Within r2SCAN+rVV10, trigonal BiO (P-3m1) is found to have a theoretical density of 9.21 g/cm³ and a cohesive energy of 3.71 eV/atom.

Within DFT (PBEsol), perovskite BaSnO3 (P = 20 GPa) (remark: doubtful) is found to have an orientationally averaged effective hole mass (harmonic average) of 0.903 m_0.

hexagonal K4ZnPF3 (P6_3/mmc) was studied in r2SCAN+rVV10, where its V/N equals 20.4 Å³/atom.

Within DFT (PBEsol), zinc-blende BeSe (F-43m) (-1.2% uniaxial strain along [110]) is found to have a polycrystalline longitudinal elastic wave velocity v_l of 5.953 km s⁻¹, an isotropic aggregate V_S of 3.526 km s⁻¹ and a Debye temperature (elastic) of 454.5 K.

cubic LiSbTe2 (Fd-3m) was studied in DFT (r2SCAN), where its optical permittivity ε_opt equals 16.69, its lowest zone-center optical phonon frequency equals 26 cm^-1, its ω_max(Γ) with LO–TO splitting equals 231 cm^-1 and its average frequency of the IR-active modes equals 27 cm^-1.

Within a study of an altermagnet's splitting in HSE06 (with r2SCAN+U's k-mesh correction), orthorhombic FeO(OH) (Fdd2) is found to have a HSE06 mean altermagnetic band splitting of 0.096 eV.

tetragonal NaLiS (P4/nmm) was studied in HSE06+D3, where its computed band-gap energy equals 4.70 eV.

Within DFT (r2SCAN), trigonal YInAl2O6 (P-3m1) is found to have an orientationally averaged effective hole mass (harmonic average) of 1.668 m_0.

tetragonal ordered W0.5Mo0.5Ge0.5Si1.5 (P4mm) was studied in PET-OMat-S (machine-learned potential), where its E_form equals -0.30 eV/atom.

Cu2ZnGeS4 (P-42m) was studied in DFT (r2SCAN), where its theoretical density equals 4.41 g/cm³, its energy above the lowest-energy combination of other phases equals 14 meV per atom and its cohesive energy equals 3.67 eV/atom. In experiments on Cu2ZnGeS4 (orthorhombic, Pmn21), the density is 4.34 g/cm³.

Within r2SCAN+rVV10, Y2S3 (R-3c) is found to have a net magnetization of 0.00 μ_B/atom.

tetragonal SrPbMo2O8 (I-4) was studied in DFT (LDA), where its orientationally averaged effective hole mass (harmonic average) equals 1.768 m_0, its E_mix (ref. SrMoO4 and PbMoO4, both I41/a) equals -0.018 meV per atom, its Hill shear modulus equals 32.04 GPa, its Young's modulus (Voigt–Reuss–Hill average) equals 85.49 GPa, its ω_max(Γ) of the simulation cell equals 885.1 cm^-1 and its Poisson's ratio (Voigt–Reuss–Hill average) equals 0.334.

rhombohedral Tl2NiMnO6 (R3) was studied in hybrid DFT (HSE06), where its computed band-gap energy equals 2.06 eV.

Within r2SCAN+rVV10, K2Ba2OTe2 (I4/mmm) is found to have a theoretical density of 4.43 g/cm³, an energy above the lowest-energy combination of other phases of 78 meV per atom and a cohesive energy of 3.90 eV/atom.

Within DFT (r2SCAN), orthorhombic Ag2S (Pca2_1) is found to have a computed minimum direct band gap of 1.60 eV. Experiment gives Ag2S (P21/c) a band gap of 1.14 eV.

hexagonal LiAg3SeS (P-6m2) was studied in DFT (r2SCAN), where its V/N equals 20.8 Å³/atom.

YC3O6 (C2/m) was studied in a learned potential, on a structure that the potential relaxed and DFT didn't, where its mean atomic volume of the structure optimised with a machine-learned potential and not with DFT equals 16.40 Å³/atom, its energy of formation ΔE_f from a machine-learned interatomic potential at the geometry optimized with that potential rather than DFT equals -1.943 eV/atom and its machine-learned force field energy above the hull of competing phases (MLFF-optimised geometry, not optimised by DFT) equals 160 meV per atom.

hexagonal Pr2Rh3Ir3B4 (P6/mmm) was studied in r2SCAN+rVV10, where its spin polarization of the current (negative for minority spin) equals 0.0 %, its RMS Fermi velocity v_F,rms equals 4.83 10⁵ m/s, its lowest Drude plasma frequency in any crystal direction equals 2.82 eV, its resistivity–mean free path product equals 13.2 10⁻¹⁶ Ω m², its best-axis ρλ product equals 6.3 10⁻¹⁶ Ω m² and its resistivity × electron MFP, worst axis equals 28.8 10⁻¹⁶ Ω m².

trigonal TaNbC (P3m1) was studied in DFT (PBEsol) (remark: without LO-TO splitting), where its ω_max(Γ) equals 650 cm^-1.

Within rev-vdW-DF2, tetragonal LiPO2F2 (P-42_1m) is found to have a theoretical density of 2.24 g/cm³ and an energy above the lowest-energy combination of other phases of 20 meV per atom.

TaP (I41md) was studied in r2SCAN+rVV10, where its theoretical density equals 11.26 g/cm³, its energy above the lowest-energy combination of other phases equals -189 meV per atom, its cohesive energy equals 6.99 eV/atom and its N(E_F) equals 0.04 per eV per atom. In experiments on it, the density is 10.9 g/cm³ (NbAs type).

Within DFT (r2SCAN), tetragonal Fe4Ni5Ge3 (P4/mmm) is found to have a V/N of 11.5 Å³/atom.

Within hybrid DFT (HSE06), cubic Cs2TlSb (Fm-3m) is found to have a V/N of 45.7 Å³/atom.

Within r2SCAN+rVV10, tetragonal PrThAsTe (P4/mmm) is found to have a theoretical density of 8.10 g/cm³ and a N(E_F) of 0.633 per eV per atom.

rhombohedral ZnGeN2 (R-3m) (+0.5% (0001) biaxial strain) was studied in DFT (PBEsol), where its Hill shear modulus equals 97.82 GPa, its Young's modulus (Voigt–Reuss–Hill average) equals 253.8 GPa, its second-order elastic constant C11 equals 428.0 GPa, its second-order elastic constant C12 equals 121.6 GPa and its second-order elastic constant C13 equals 91.85 GPa.

hcp Y (+1% (0001) biaxial strain) was studied in PET-OMat-S (machine-learned potential), where its lowest zone-center optical phonon frequency (negative if imaginary) equals 80.43 cm^-1.

AlB2-type MgB2 was studied in DFT (PBEsol), where its N(E) within ~0.2 eV of E_F equals 0.233 states/eV per atom, its average Fermi velocity equals 8.447 10⁵ m/s, its free-carrier plasma energy averaged over all directions equals 7.127 eV, its in-plane Drude plasma frequency equals 7.233 eV, its c-axis Drude plasma frequency equals 6.910 eV and its mean ρ_0 × λ over crystal directions equals 8.957 10⁻¹⁶ Ω m². Experimentally, it has a plasma energy of 6.3 eV (roughly, along c, from the spectral weight below 1.7 eV, at room temperature, by ellipsometry and reflectivity, on a single crystal) and a plasma energy of 6.3 eV (in the basal plane, 295 K, ellipsometry and reflectivity).

Within r2SCAN+D4, triclinic NbO2Cl2 (P-1) is found to have a net magnetization of 0.00 μ_B/atom.

Within r2SCAN, ZnTe, doped with 10^18.3 cm⁻³ P, grown at 1000 °C with anion share 0.4 is found to have a log10 hole carrier concentration (cm-3) of 18.53, an acceptor energy level of 0.0447 eV and a thermodynamic supersaturation of -0.932 eV.

Within PET-OMAD-S (machine-learned potential), TiPtSi (F-43m) is found to have a polycrystalline longitudinal elastic wave velocity v_l of 5.473 km s⁻¹, an isotropic aggregate V_S of 2.752 km s⁻¹ and a Debye temperature (elastic) of 360.2 K.

Within r2SCAN+U, tetragonal CdNi2F6 (P4_2/mnm) is found to have a theoretical density of 5.11 g/cm³ and an energy above the lowest-energy combination of other phases of 31 meV per atom.

Within DFT (r2SCAN), hexagonal ZnBeSe2 (P6_3mc) is found to have a V/N of 20.0 Å³/atom.